Simulation summary

formula; space group; case; experiment; method; volume [Å³/atom]
K3Cu3As2; R-3m; -3% biaxial strain in the (0001) plane; -; DFT (LDA); 21.5
ZrOTe; P213; -; -; r2SCAN+rVV10; 18.5
tetragonal HfVAs; #129; -; -; DFT (r2SCAN); 16.1
zinc-blende aluminum phosphide; -; -1% uniaxial strain along [001]; -; PET-OMAD-S (machine-learned potential); 20.4
trigonal Ga3P2N; #156; -; -; vdW-DF2; 19.4
beta-lithium aluminide; -; +2% uniaxial strain along [110]; -; DFT (LDA); 15.5
ScZrTc4; F-43m; -; -; DFT (r2SCAN); 16.9
monoclinic NaI3Br3; #8; -; -; r2SCAN+rVV10; 35.6
hexagonal Zr3Nb2Al3; #193; -; -; DFT (r2SCAN); 19.3
cubic strontium fluoride; #225; -1.6% biaxial strain in the (001) plane; unstrained SrF2 (Fm-3m): volume 15.54 Å³/atom (diffraction); DFT-PBEsol; 15.7
tetragonal KCoVO4; #82; -; -; DFT-PBE; 17.7
CaGeN2; R-3m; -; -; AM05; 17.6
orthorhombic KNaCaCl4; #74; -; -; r2SCAN+rVV10; 30.2
rock-salt potassium fluoride; -; -; volume 19.11 Å³/atom (diffraction); r2SCAN+rVV10; 18.4
orthorhombic Re5FeB2; #38; -; -; DFT (r2SCAN); 12.0
ThAu2Al2; I4/mmm; -; -; DFT (r2SCAN); 20.4
cubic Ca3NSb; #221; +3.6% uniaxial strain along [001]; unstrained Ca3NSb (Pm-3m): volume 22.87 Å³/atom (diffraction); DFT-PBE; 23.6
NbRhIr; Pnma; -; -; DFT (r2SCAN); 15.2
tetragonal Ba3As2 (barium arsenide); #122; -; -; DFT-PBEsol; 36.0
tetragonal Th4PdZn; #97; -; -; DFT (r2SCAN); 26.6
orthorhombic Na2NiGe; #63; -; -; DFT (r2SCAN); 20.8
cubic Pd (palladium); #225; -; volume 14.75 Å³/atom (diffraction); DFT-PBE; 15.3
RuReO4; Pc; -; -; DFT-PBEsol; 10.5
tetragonal Ba2FeSnO6; #107; -; -; DFT (r2SCAN); 13.4
rhombohedral Na2Pd2Sn; #166; -; -; DFT (r2SCAN); 20.4
trigonal Mn2Rh3Ge; #164; -; -; r2SCAN+rVV10; 13.6
orthorhombic NaCa2As3; #63; -; -; r2SCAN+rVV10; 25.6
hcp scandium; #194; -4.5% uniaxial strain along [0001]; unstrained Sc (P63/mmc): volume 24.81 Å³/atom (diffraction); DFT-PBEsol; 23.0
rhombohedral Bi2Sc2Hf3S12; #146; -; -; r2SCAN+rVV10; 22.8
trigonal GeAsTe4I3; #156; -; -; r2SCAN+D4; 34.3
orthorhombic Cs2CrO4 (cesium chromate); #63; -; Cs2CrO4 (Pnma): volume 20.71 Å³/atom (diffraction); DFT (r2SCAN); 22.9
K; Im-3m; -1.6% biaxial strain in the (110) plane; unstrained K (Im-3m): volume 72.23 Å³/atom (78 K, diffraction); DFT-PBE; 63.0